DFT results

Calculations on Ca3(SeO4)(TeO3)2 (P21) with r²SCAN (remark: without LO-TO splitting) yield a highest optical phonon frequency at Γ of 881 cm^-1. Calculations on Ta2PtPd (Cmmm) ((001)-plane biaxial strain: +1.5%, cell clamped out of plane) with BEEF-vdW (remark: without LO-TO splitting) yield a highest optical phonon frequency at Γ of 178 cm^-1. Calculations on Co2C (Pnnm) (+2.4% uniaxial strain along [100], other dimensions held) with PBEsol (remark: without LO-TO splitting) yield a highest optical phonon frequency at Γ of 695 cm^-1. With PET-OMat-S (machine-learned potential), we obtain for Sn3Ge2SiN8 (R3m) (remark: without LO-TO splitting) a highest optical phonon frequency at Γ of 742 cm^-1. Calculations on MgCd2Se3 (Imm2) with r²SCAN+rVV10 (remark: without LO-TO splitting) yield a highest optical phonon frequency at Γ of 285 cm^-1. Calculations on Ba2PtO4 (Pbam) with HSE12 (remark: without LO-TO splitting) yield a highest optical phonon frequency at Γ of 604 cm^-1. With r²SCAN+U, we obtain for CsCrP2O7 (P21/c) (remark: without LO-TO splitting) a highest optical phonon frequency at Γ of 1257 cm^-1. Calculations on InGa4P5 (R3m) (uniaxially strained by +2% along [0001], zero transverse strain) with PBEsol (remark: without LO-TO splitting) yield a highest optical phonon frequency at Γ of 369 cm^-1. Calculations on Ba2MgB6O12 (R-3) with r²SCAN (remark: without LO-TO splitting) yield a highest optical phonon frequency at Γ of 1548 cm^-1. With LC-ωPBE+SOC, we obtain for In2O3 (P63/mmc) (at 4 gigapascals) (remark: without LO-TO splitting) a highest optical phonon frequency at Γ of 664 cm^-1. Experimentally, In2O3 (Ia-3) has a highest zone-centre phonon of 636 cm⁻¹ (at 10 K, by Raman spectroscopy, on a single crystal). Calculations on ScWN3 (P21/m) with MACE-MPA-0 (machine-learned potential) (remark: without LO-TO splitting) yield a highest optical phonon frequency at Γ of 809 cm^-1. Calculations on Al2GeTe (I-42d) with LDA (remark: without LO-TO splitting) yield a highest optical phonon frequency at Γ of 389 cm^-1. Calculations on IrSe2F (C2/m) with r²SCAN (remark: without LO-TO splitting) yield a highest optical phonon frequency at Γ of 386 cm^-1. Calculations on Ta3Cr (Immm) with PBEsol (remark: without LO-TO splitting) yield a highest optical phonon frequency at Γ of 241 cm^-1. With r²SCAN, we obtain for AlB3N4 (P-43m) (at 16 GPa) (remark: without LO-TO splitting) a highest optical phonon frequency at Γ of 1091 cm^-1. Calculations on ZnPd2Cu (Fm-3m) (under biaxial strain of -0.8% in the (110) plane) with PBEsol (remark: without LO-TO splitting) yield a highest optical phonon frequency at Γ of 231 cm^-1. Calculations on Y3InS6 (R3) with r²SCAN (remark: without LO-TO splitting) yield a highest optical phonon frequency at Γ of 328 cm^-1. With MACE-MPA-0 (machine-learned potential), we obtain for BaSnS3 (R-3c) (remark: without LO-TO splitting) a highest optical phonon frequency at Γ of 285 cm^-1. With PET-MAD-S 1.6 (machine-learned potential), we obtain for Sr2Ag3In6 (P-62m) (remark: without LO-TO splitting) a highest optical phonon frequency at Γ of 161 cm^-1. With vdW-DF-cx, we obtain for Ba2SrSnO (P4/mmm) (remark: without LO-TO splitting) a highest optical phonon frequency at Γ of 211 cm^-1. With PBEsol, we obtain for MnTl12 (Im-3) (remark: without LO-TO splitting) a highest optical phonon frequency at Γ of 84 cm^-1. Calculations on Ba2CoO3 (Immm) with HSE06 (remark: without LO-TO splitting) yield a highest optical phonon frequency at Γ of 518 cm^-1. With r²SCAN+rVV10, we obtain for BaMg2Bi2 (P-3m1) (remark: without LO-TO splitting) a highest optical phonon frequency at Γ of 234 cm^-1. Calculations on BaAuSbSe3 (P21/m) with r²SCAN+rVV10 (remark: has imaginary modes; without LO-TO splitting) yield a highest optical phonon frequency at Γ of 170 cm^-1. Calculations on MgHfIrRh (F-43m) with r²SCAN (remark: without LO-TO splitting) yield a highest optical phonon frequency at Γ of 304 cm^-1. Calculations on rhombohedral Bi (R-3m) (+3% [1-100] uniaxial strain) with HSE12s (remark: without LO-TO splitting) yield a highest optical phonon frequency at Γ of 114 cm^-1. When unstrained Bi (rhombohedral, R-3m) is measured, the highest zone-centre phonon is 90 cm⁻¹ (single crystal, 300 K, Raman scattering). With HSE06, we obtain for LiCdPTe4 (I-4) (-2.4% uniaxial strain along [110]) (remark: without LO-TO splitting) a highest optical phonon frequency at Γ of 375 cm^-1. With PBEsol, we obtain for PtCu2Zn3 (P4/mmm) (remark: without LO-TO splitting) a highest optical phonon frequency at Γ of 216 cm^-1. Calculations on Ir2In2B (Immm) with HSE12 (remark: without LO-TO splitting) yield a highest optical phonon frequency at Γ of 625 cm^-1. Calculations on PbSi5C6 (P-4m2) with PET-OMat-S (machine-learned potential) (remark: without LO-TO splitting) yield a highest optical phonon frequency at Γ of 867 cm^-1. Calculations on Al3NiRu (P3m1) with PET-OMat-S (machine-learned potential) (remark: without LO-TO splitting) yield a highest optical phonon frequency at Γ of 375 cm^-1. Calculations on B1 PbTe with r²SCAN+rVV10 (remark: without LO-TO splitting) yield a highest optical phonon frequency at Γ of 32 cm^-1. When it is measured, the highest zone-centre phonon is 31.69 cm⁻¹ (300 K, zone-centre TO phonon).